Simulation summary

When a (100)-oriented Al₄As₃InP₂ surface (Imm2, #44) (6.0 Å thin film) is calculated with MS2 (remark: doubtful: it includes the strain energy of another functional's geometry), the E_surf is 0.91 J m-2. We ran DFT (r2SCAN) on Ta₃W (Pm-3n, #223) and found that its rigidity modulus is 32.4 GPa, its Young's modulus E is 92.8 GPa, its Poisson's ratio (μ) is 0.43, its density ρ is 17 g/cm^3, its bulk modulus of elasticity is 228 GPa and its elastic anisotropy index Aᵁ is 1.2. When LaS(100)/HfGeO₄(001) is calculated with r2SCAN+rVV10, the minimum interfacial distance is 2.19 Å and the interface dipole is -1.90 eV. We ran r2SCAN+rVV10 on Ba2MnScTe5 (Cmc21) (at 300 K) and found that its heat-carrier mean free path (median) is 15 nm, its thermal-conductivity-weighted median phonon group velocity is 1.2 km/s and its τ_median of heat-conducting phonons is 11 ps. When Be2(AsO4)(OH)·2H2O (P21/c) is calculated with r2SCAN+rVV10, the calculated E_g (direct) is 5.43 eV. When Co₃IrPd₄ (P-3m1, #164) is calculated with DFT (r2SCAN), the volume is 13.5 A^3/atom. When Br₉Cd₂Cs₃Pb (P-3m1, #164) is calculated with hybrid DFT (HSE06), the calculated E_g (direct) is 3.15 eV, the calculated band-gap energy (incl. SOC) is 2.06 eV and the calculated direct gap E_g,dir with spin-orbit coupling included is 2.88 eV. We ran rVV10 on a 2D form of HfS₂Te₂Zr (P2/m, #10) (3 monolayers) and found that its cleaving energy is 0.42 J m-2. When FeCoNi2 (F-43m) is calculated with DFT (r2SCAN), the volume is 11.0 A^3/atom. We ran hybrid DFT (HSE06) on AgHI₂ (Pccm, #49) and found that its calculated VBM–CBM gap is 3.62 eV. When the neutral Ca vacancy (V_Ca) (site 1 of 2) in Ca₂GeS₄ (P2₁, #4) (supercell size: 28 atoms) is calculated with PBEsol+D3, the calculated max. energy gap near E_F is 2.263 eV and the calculated energy gap between occupied and unoccupied states is 2.263 eV. We ran DFT (r2SCAN) on Pd₃Rh₂ (R-3m, #166) and found that its volume is 14.4 A^3/atom. We ran DFT (r2SCAN) on N₆PuSr₃Y₂ (C2/m, #12) and found that its formation energy from the elements is -1.34 eV/atom. We ran DFT (r2SCAN) on HfMo4 (R-3m) and found that its lowest q = 0 optical phonon frequency ν_opt (minus sign if imaginary) is 164.4 1/cm. When GdMnO3 (Pnma) is calculated with hybrid DFT (HSE06), the largest magnitude of the magnetisation integrated over one Gd-centred atomic sphere is 6.87 μ_B and the largest magnitude of the magnetisation integrated over one Mn-centred atomic sphere is 3.33 μ_B. When Fe₁₇H₃Sm₂ (R-3m, #166) is calculated with DFT (r2SCAN), the net magnetisation without the 4f contribution is 43.04 μB per formula unit, the non-4f contribution to the magnetisation is 1.86 T and the degree of spin polarisation at the Fermi energy in per cent (4f moments omitted) is -43. We ran r2SCAN+rVV10 on a (101)-oriented AlCu₃Te₄ surface (I-42m, #121) and found that its WF is 5.18 eV. We ran DFT (r2SCAN) on Ag₃₂WY₃₁ (Im-3m, #229) and found that its bulk modulus K is 74 GPa. When a neutral Y interstitial in BaY2O4 (Fd-3m) (28-atom cell) is calculated with r2SCAN+D3(BJ), the largest local magnetic moment (spin contribution) is 0.084 μ_B. We ran DFT (r2SCAN) on BaCa₂LaRu (P4/mmm, #123) and found that its EFG V_zz (Ba) is -2.31 ×10²¹ V/m², its barium electric field gradient (EFG) asymmetry parameter is 0.00, its abs(C_Q) for Ba is 13.2 MHz, its frequency of the uppermost Ba NQR line is 6.60 MHz, its EFG V_zz (Ca) is -4.94 ×10²¹ V/m² and its calcium electric field gradient (EFG) asymmetry parameter is 0.11. We ran DFT (r2SCAN) on AlGaMgZr (Pmmm, #47) and found that its bulk modulus K is 92 GPa. We ran r2SCAN+rVV10 on HoS(100)/CuAlTe₂(001) (remark: this method failed a lab check: work of separation) and found that its W_sep is 0.877 J m-2. We ran r2SCAN with HSE06 band edges on F on O's site in NaBa4Sb3O12 (Im-3m) (site 12e at 0.27 0 0, in the growth that favours it most) and found that its formation energy (E_F = E_g/2) is -0.27 eV. When LuIr₂(111)/rhombohedral Al₂O₃(01-12) is calculated with r2SCAN+rVV10 (remark: this method failed a lab check: work of separation), the W_sep is 2.09 J m-2. We ran DFT (r2SCAN) on Co₂InMg₆ (Immm, #71) and found that its Drude plasma frequency is 3.68 eV, its Fermi velocity v_F (rms) is 4.88 ×10⁵ m/s, its ρ·λ is 22.4 ×10⁻¹⁶ Ω m², its ω_p,min is 3.54 eV, its maximum plasma frequency is 3.93 eV and its product of bulk resistivity and mean free path (ρ_0λ) along the optimal axis is 20.8 ×10⁻¹⁶ Ω m². When Pd2SeBr2 (I41/amd) is calculated with r2SCAN+rVV10 shifted to the HSE06 gap, the ordinary refractive index at 589 nm is 2.74 and the refractive index n_c at 589 nm is 4.48. When AsAu₂Cs₄P (Amm2, #38) (uniaxially strained by -1.6% along [100]) is calculated with PET-OMAD-S (machine-learned potential), the volume is 33.9 A^3/atom. We ran hybrid DFT (HSE06) on Al₆AsN₄P (P3m1, #156) (remark: doubtful: it includes the strain energy of another functional's geometry) and found that its formation energy from the elements is -0.90 eV/atom. We ran HSE06 + spin-orbit coupling on holes in NiAs-type BaO (P63/mmc) and found that its thermopower at 600 K for a doping level of 1e+18 cm⁻³ is 799 μV/K, its thermopower at 600 K for a doping level of 1e+19 cm⁻³ is 601 μV/K, its thermopower at 600 K for a doping level of 1e+20 cm⁻³ is 404 μV/K and its thermopower at 600 K for a doping level of 1e+21 cm⁻³ is 220 μV/K. We ran DFT (r2SCAN) on AlMgPd₂Sr (I-4m2, #119) and found that its formation energy from the elements is -0.66 eV/atom. When H₃La (Fm-3m, #225) is calculated with DFT (r2SCAN), the ratio of bulk modulus to shear modulus is 2.45, the longitudinal sound velocity is 4.80 km/s, the speed of sound (transverse waves) is 2.46 km/s, the mean sound velocity v_m is 2.76 km/s, the Debye temperature T_D is 372 K and the theoretical minimum κ_L is 1.1 W/(m·K). When it is measured, the Debye temperature is 381 K (calorimetric, low-temperature heat capacity). We ran DFT (r2SCAN) on Sc5TiC4 (C2/m) and found that its rigidity modulus is 83.2 GPa, its Young's modulus E is 202 GPa, its Poisson's ratio (μ) is 0.21, its density ρ is 3.57 g/cm^3, its bulk modulus of elasticity is 116 GPa and its elastic anisotropy index Aᵁ is 0.17.